| compound | space group | system | experimental value | functional | PM-phase gap of the frontier-band model within DMFT [eV] | persistent on-site moment m<sub>loc</sub> with the frontier bands treated in DMFT [μ_B] |
|---|---|---|---|---|---|---|
| Ti<sub>2</sub>O<sub>3</sub> | No. 15 | bands: r2scan, kelvin: 600 | Ti2O3 (corundum, R-3c): band gap = 0.1 eV (earlier experiment) | r²SCAN+DMFT on the frontier bands at 600 K, paramagnetic | 0.0 | 0.40 |